First-principles data

MnIn2Cl4 (manganese indium chloride) (space group Pbam) by r2SCAN+U+rVV10 => highest spin moment in any atom-centred sphere 4.47 μ_B, average spin splitting in the highest 1 eV of occupied states 0.013 eV, splitting between spin-up and spin-down bands averaged over the bottom 1 eV of empty states 0.012 eV, altermagnetic stabilisation energy, min E_other − min EAM 0.4 meV per magnetic atom
Ti5NbIr2 (space group P-4m2) by r2SCAN meta-GGA => highest spin moment in any atom-centred sphere 0.30 μ_B, altermagnetic stabilisation energy, min E_other − min EAM -0.2 meV per magnetic atom
MgTi5Pd6 intermetallic (space group Immm) by r2SCAN meta-GGA => highest spin moment in any atom-centred sphere 0.80 μ_B
Cs2PbPdCl6 (cesium lead palladium chloride) (space group Fm-3m) by r2SCAN+rVV10 => highest spin moment in any atom-centred sphere 1.09 μ_B
K2NaNpSe4 (space group P2/m) by r2SCAN+rVV10 => highest spin moment in any atom-centred sphere 2.63 μ_B
MnWO4 (space group Cmcm) by r2SCAN+U => highest spin moment in any atom-centred sphere 4.20 μ_B, altermagnetic stabilisation energy, min E_other − min EAM -1.8 meV per magnetic atom; vs lab value: MnWO4 (wolframite, monoclinic P2/c): ordered moment = 4.5 μB (for Mn, 9 K, neutron diffraction)
K2BiPuO6 (potassium bismuth plutonium oxide) (space group Fm-3m) by r2SCAN+U => highest spin moment in any atom-centred sphere 1.45 μ_B
Cr5Mn4 intermetallic (space group I4/mmm) by r2SCAN meta-GGA => highest spin moment in any atom-centred sphere 3.66 μ_B